Simulation summary

formula, symmetry, case, observed, functional, remark, result
As2 In1 O8 Y1, "I-4m2, #119", -, -, DFT (r2SCAN), -, lattice vibrational entropy at 50 K 13 J/(mol K); lattice vibrational entropy at 100 K 59 J/(mol K); lattice vibrational entropy at 200 K 155 J/(mol K); lattice vibrational entropy at 298 K 234 J/(mol K); lattice vibrational entropy at 600 K 408 J/(mol K); lattice vibrational entropy at 1000 K 552 J/(mol K)
Ge2 La1 Mn1 Pd1, "I-4m2, #119", -, -, DFT (r2SCAN), -, E_hull 0.0 meV/atom; cohesive energy of the solid 4.60 eV per atom; electronic DOS g(E_F) 0.31 per eV per atom; unrenormalised electronic heat capacity coefficient 3.65 mJ/(mol K²); volumetric mass density 7.56 g/cm^3
Zr5B2Te, I4/mcm, -, -, DFT (r2SCAN), -, E_hull 107 meV/atom; cohesive energy of the solid 5.98 eV per atom; electronic DOS g(E_F) 0.77 per eV per atom; unrenormalised electronic heat capacity coefficient 14.64 mJ/(mol K²); volumetric mass density 6.98 g/cm^3; ΔH_f (incl. SOC) -0.593 eV per atom
Hf5 Mg1 N6, "C2/m, #12", -, -, DFT (r2SCAN), -, E_hull 22 meV/atom; cohesive energy of the solid 7.02 eV per atom; electronic DOS g(E_F) 0.23 per eV per atom; unrenormalised electronic heat capacity coefficient 6.5 mJ/(mol K²); volumetric mass density 12.17 g/cm^3; ΔH_f (incl. SOC) -1.829 eV per atom
Ce1 Na3 Te6 Zr2, "C2/m, #12", -, -, r2SCAN+rVV10, -, E_hull 41 meV/atom; cohesive energy of the solid 4.12 eV per atom; electronic DOS g(E_F) 0.38 per eV per atom; unrenormalised electronic heat capacity coefficient 10.8 mJ/(mol K²); volumetric mass density 5.39 g/cm^3; ΔH_f (incl. SOC) -1.215 eV per atom
CaSnO2S, P4mm, -, -, DFT (r2SCAN), -, lattice vibrational entropy at 50 K 6.5 J/(mol K); lattice vibrational entropy at 100 K 27.5 J/(mol K); lattice vibrational entropy at 200 K 74.0 J/(mol K); lattice vibrational entropy at 298 K 112.0 J/(mol K); lattice vibrational entropy at 600 K 190.5 J/(mol K); lattice vibrational entropy at 1000 K 252.0 J/(mol K)
Au2 Gd1 Li1, "P6₃/mmc, #194", -, -, DFT (r2SCAN), -, E_hull 0.0 meV/atom; cohesive energy of the solid 3.86 eV per atom; electronic DOS g(E_F) 0.52 per eV per atom; unrenormalised electronic heat capacity coefficient 4.88 mJ/(mol K²); volumetric mass density 11.35 g/cm^3; ΔH_f (incl. SOC) -0.762 eV per atom
Ba2 Hf1 O4, "I4/mmm, #139", -, -, DFT (r2SCAN), -, constant-volume heat capacity at 50 K 42.0 J/(mol K); constant-volume heat capacity at 100 K 86.8 J/(mol K); constant-volume heat capacity at 200 K 130.9 J/(mol K); constant-volume heat capacity at 298 K 149.8 J/(mol K); constant-volume heat capacity at 600 K 167.3 J/(mol K); constant-volume heat capacity at 1000 K 171.5 J/(mol K)
Ru1 Sb1 Y1, "Pnma, #62", -, -, DFT (r2SCAN), -, E_hull 117 meV/atom; cohesive energy of the solid 5.14 eV per atom; electronic DOS g(E_F) 0.37 per eV per atom; unrenormalised electronic heat capacity coefficient 2.61 mJ/(mol K²); volumetric mass density 8.17 g/cm^3; ΔH_f (incl. SOC) -0.814 eV per atom
Ge2 Nb1, "I4/mmm, #139", in the WGe₂ lattice, "Ge2 Nb1 (P6222): Sommerfeld coefficient = 7.35 mJ/(mol K²) (by heat capacity, on a single crystal)", PBEsol+DMFT, -, γ 2.127 mJ/(mol K²)
Ir6 Sc5 Sn1, "Immm, #71", -, -, DFT (r2SCAN), -, E_hull 33 meV/atom; cohesive energy of the solid 6.49 eV per atom; electronic DOS g(E_F) 0.32 per eV per atom; unrenormalised electronic heat capacity coefficient 9.1 mJ/(mol K²); volumetric mass density 12.47 g/cm^3; ΔH_f (incl. SOC) -0.948 eV per atom
Al1 Ru4 Si3, "I4/mmm, #139", -, -, DFT (r2SCAN), -, E_hull 5 meV/atom; cohesive energy of the solid 6.08 eV per atom; electronic DOS g(E_F) 0.17 per eV per atom; unrenormalised electronic heat capacity coefficient 3.20 mJ/(mol K²); volumetric mass density 8.59 g/cm^3
ZrS3, P21/m, -, -, r2SCAN+rVV10, -, lattice vibrational entropy at 50 K 7.2 J/(mol K); lattice vibrational entropy at 100 K 28.4 J/(mol K); lattice vibrational entropy at 200 K 71.6 J/(mol K); lattice vibrational entropy at 298 K 104.8 J/(mol K); lattice vibrational entropy at 600 K 169.6 J/(mol K); lattice vibrational entropy at 1000 K 219.6 J/(mol K)
sodalite-type Ca₄Al₆O₁₂Te, -, -, -, DFT (r2SCAN), -, lattice vibrational entropy at 50 K 44 J/(mol K); lattice vibrational entropy at 100 K 129 J/(mol K); lattice vibrational entropy at 200 K 299 J/(mol K); lattice vibrational entropy at 298 K 444 J/(mol K); lattice vibrational entropy at 600 K 770 J/(mol K); lattice vibrational entropy at 1000 K 1044 J/(mol K)
Ge1 La1 Sc1, "I4/mmm, #139", -, -, DFT (r2SCAN), -, constant-volume heat capacity at 50 K 28.5 J/(mol K); constant-volume heat capacity at 100 K 55.2 J/(mol K); constant-volume heat capacity at 200 K 69.0 J/(mol K); constant-volume heat capacity at 298 K 72.0 J/(mol K); constant-volume heat capacity at 600 K 74.1 J/(mol K); constant-volume heat capacity at 1000 K 74.7 J/(mol K)
Fe3Al2B2, Cmmm, "(110) surface, 8.5 Å film", -, PBEsol+DMFT, -, γ 53.382 mJ/(mol K²)
Pt2 S10 Ti2 V1, "P-3m1, #164", in the VSn₂Pt₂S₁₀ lattice, -, PBEsol+DMFT, -, γ 57.41 mJ/(mol K²)
Li2 Mg2 Pd1 Rh1 Zn2, "P-4m2, #115", -, -, DFT (r2SCAN), -, E_hull 6 meV/atom; cohesive energy of the solid 2.82 eV per atom; electronic DOS g(E_F) 0.34 per eV per atom; unrenormalised electronic heat capacity coefficient 6.32 mJ/(mol K²); volumetric mass density 5.69 g/cm^3
Sc3 Se1, "Cmcm, #63", -, -, DFT (PBEsol), -, lowest optical-branch frequency at the BZ center (negative for an imaginary mode) 106.5 cm^-1; linear CTE α_avg (300 K) 12.34 ppm/K; average Grüneisen parameter at room temperature 1.402; heat capacity C_p at room temperature 97.96 J/(mol K); S(298.15 K) 127.92 J/(mol K)
CoN, F-43m, -3% uniaxial strain along [110], -, PBEsol+DMFT, -, γ 5.080 mJ/(mol K²)
Ca1 Ni2 Y1, "P4/mmm, #123", -, -, PBEsol+DMFT, -, γ 6.352 mJ/(mol K²)
ordered Ba₀.₅Ca₀.₅Ta₀.₅Nb₀.₅O₃, "F-43m, #216", uniaxially strained by +2% along [001], -, PBEsol+DMFT, -, γ 4.470 mJ/(mol K²)
Fe1 La3 S7 Si1, "P6₃, #173", -, -, DFT (r2SCAN), -, constant-volume heat capacity at 50 K 80 J/(mol K); constant-volume heat capacity at 100 K 170 J/(mol K); constant-volume heat capacity at 200 K 246 J/(mol K); constant-volume heat capacity at 298 K 271 J/(mol K); constant-volume heat capacity at 600 K 292 J/(mol K); constant-volume heat capacity at 1000 K 296 J/(mol K)
RhPdO2, R-3m, -0.8% uniaxial strain along [0001], -, PBEsol+DMFT, -, γ 1.836 mJ/(mol K²)
La2NiMnO6, R32, -, -, "a learned potential, harmonic, at constant volume, without any electrons' part, on a structure that the potential relaxed and DFT didn't", -, "lattice specific heat C_v at 298 K (harmonic phonons, ML potential) 198 J/(mol K)"
Nb4 Pt3 Rh1, "C2/m, #12", -, -, DFT (r2SCAN), -, E_hull 0.0 meV/atom; cohesive energy of the solid 6.69 eV per atom; electronic DOS g(E_F) 0.58 per eV per atom; unrenormalised electronic heat capacity coefficient 10.96 mJ/(mol K²); volumetric mass density 13.74 g/cm^3; ΔH_f (incl. SOC) -0.661 eV per atom
V2CrGa, P4/mmm, -, -, DFT (r2SCAN), -, E_hull 73 meV/atom; cohesive energy of the solid 4.06 eV per atom; electronic DOS g(E_F) 0.68 per eV per atom; unrenormalised electronic heat capacity coefficient 6.44 mJ/(mol K²); volumetric mass density 6.82 g/cm^3
Au2 Pt1 Ti3, "P4/mmm, #123", -, -, PBEsol+DMFT, -, γ 31.584 mJ/(mol K²)
a-Si₀.₈₁Li₀.₁₂B₀.₀₇O₁.₇₈₅, -, -, -, r2SCAN+rVV10, a learned potential made the glass, vibrational entropy S_vib at room temperature 1.72 k_B per atom; zero-point energy per atom 104 meV/atom
La2 Mg1 N1 Sr1, "P4/mmm, #123", -, -, r2SCAN+rVV10, -, E_hull 91 meV/atom; cohesive energy of the solid 4.01 eV per atom; electronic DOS g(E_F) 1.03 per eV per atom; unrenormalised electronic heat capacity coefficient 12.10 mJ/(mol K²); volumetric mass density 4.71 g/cm^3
Mg1 Mn1 O8 Se2, "I-4m2, #119", -, -, r2SCAN+U, -, lattice vibrational entropy at 50 K 18 J/(mol K); lattice vibrational entropy at 100 K 67 J/(mol K); lattice vibrational entropy at 200 K 168 J/(mol K); lattice vibrational entropy at 298 K 250 J/(mol K); lattice vibrational entropy at 600 K 424 J/(mol K); lattice vibrational entropy at 1000 K 566 J/(mol K)
Ge4 Mo11 Sc9 Si12, "Pm, #6", element: Ge, -, "a learned potential, harmonic, on a structure that the potential relaxed and DFT didn't", -, MLIP ratio of the top to the bottom of the first phonon gap (1 if gapless) 1.02; ZPE (MLIP) 47.0 meV/atom; vibrational contribution to the entropy at T = 298 K (ML potential) 846 J/(mol K); Ge-projected average phonon frequency ⟨ω⟩ (ML potential) 215 cm^-1; rms displacement of Ge along one axis at 298 K from a machine-learned potential 0.060 Å